Simulation summary

barium orthothiophosphate (R$\bar{3}$m, no. 166) / GGA-PBEsol (remark: doubtful) / hole mass (harmonic mean over directions) 0.644 m_e
KCdCO3F (P-6m2) / PBEsol+D3(BJ) / volume 14 Å³/atom [lab value: volume 14.44 Å³/atom (293 K, diffraction)]
Cu2ZnSiTeSe3 (Cm) / r²SCAN (remark: signs depend on the cell's orientation) / piezoelectric strain coefficient (d11) 0.1 pC/N / piezoelectric strain coefficient (d12) 0.2 pC/N / piezoelectric strain coefficient (d13) -0.6 pC/N / piezoelectric strain coefficient (d15) -0.3 pC/N / piezoelectric strain coefficient (d24) 0.7 pC/N / piezoelectric strain coefficient (d26) -0.4 pC/N
Fr2CoS2 (Ibam) / r2SCAN+rVV10 / mean Bader basin volume (Fr) 41.5 Å³ / mean Bader basin volume (Co) 12.6 Å³ / mean Bader basin volume (S) 32.7 Å³